Formula, Space group, Case, Method, Volume [Å³ per atom], measured
Pd3FeB, Pnma, -, r²SCAN, 13, -
double perovskite BiNaCs2F6, -, -, r²SCAN, 19, volume 19.40 Å³/atom (diffraction)
ordered Sn0.25Si0.75, P-4m2, -1.6% strain applied along the [100] axis, PET-OMat-S (machine-learned potential), 24, -
LiPt2B2, I4/mmm, -, GGA-PBEsol, 12, -
RhTlCs2F6, Fm-3m, -, r²SCAN, 20, -
Nb4Mo2C3N3, P3m1, -, DFT-LDA, 10, -
Li25Na8F33, I4/mmm, -, r2SCAN+rVV10, 9, -
Sn2CaS3, P-3m1, -, r²SCAN, 24, -
Lu2EuO4, Cmcm, -, r²SCAN, 14, -
Cs2(OH)2·H2O, C2, -, r²SCAN, 16, -
WSiC2, R3m, -, r²SCAN, 12, -
NaCl-type rubidium bromide, -, -, DFT-LDA, 37, volume 40.65 Å³/atom (diffraction)
MoAg, P4/nmm, -, GGA-PBE, 17, -
RuPo2, Pbcn, -, r2SCAN+rVV10, 26, -
G-phase Ni16Ta6Si7, -, -, r²SCAN, 12, -
Al4CrO10H5, Pnma, -, r2SCAN+rVV10, 7, -